Computed values

In6N5As in P31m, No. 157, neutral As_In (site 3 of 3), 36-atom cell
functional: HSE06
computed maximum bandgap in the neighbourhood of the Fermi energy: 0.727 eV
computed energy gap between occupied and unoccupied states: 0.727 eV

GaAlS2Se in Cm, No. 8, Si_Al, 1 in 6
functional: PBEsol
computed maximum bandgap in the neighbourhood of the Fermi energy: 1.268 eV
computed energy gap between occupied and unoccupied states: 0.000 eV

Na3Sn2F6Cl in R-3c, No. 167, Pb_Sn, 1 in 4
functional: HSE06
computed maximum bandgap in the neighbourhood of the Fermi energy: 3.956 eV
computed energy gap between occupied and unoccupied states: 3.956 eV
measured: undoped Na3Sn2F6Cl (R-3c): band gap = 3.88 eV (UV-vis-NIR diffuse reflectance)

AgGaS2 in Pna21, Sb substituting for S (site 2 of 2), 1 in 16
functional: DD-RSH-CAM
computed maximum bandgap in the neighbourhood of the Fermi energy: 1.370 eV
computed energy gap between occupied and unoccupied states: 1.370 eV
net magnetic moment of the simulation cell (spin only): 1 μ_B
maximum atom-resolved spin moment: 0.287 μ_B
measured: AgGaS2 (Pna21): band gap = 2.7 eV (nanostructure, 295 K, optical absorption)

HfGe3O8 in C2/m, No. 12
functional: B1WC
computed maximum bandgap in the neighbourhood of the Fermi energy: 3.645 eV
computed energy gap between occupied and unoccupied states: 3.645 eV

InGa2P3 in P-4m2, No. 115, neutral H_i, 24-atom cell
functional: HSE06
remark: doubtful: a missing or small moment may come from starting with too little spin, or none
computed maximum bandgap in the neighbourhood of the Fermi energy: 1.099 eV

Li2Ti6O13 in C2/m, No. 12, N_O (site 2 of 7), 7.69% N
functional: HSE06
computed maximum bandgap in the neighbourhood of the Fermi energy: 1.832 eV
computed energy gap between occupied and unoccupied states: 1.613 eV
net magnetic moment of the simulation cell (spin only): 1 μ_B
maximum atom-resolved spin moment: 0.611 μ_B
measured: undoped Li2Ti6O13 (C2/m): band gap = 3.52 eV (powder)

HfPb5O8 in P-4b2, No. 117, far pair
functional: PBEsol
computed maximum bandgap in the neighbourhood of the Fermi energy: 1.553 eV
computed energy gap between occupied and unoccupied states: 1.553 eV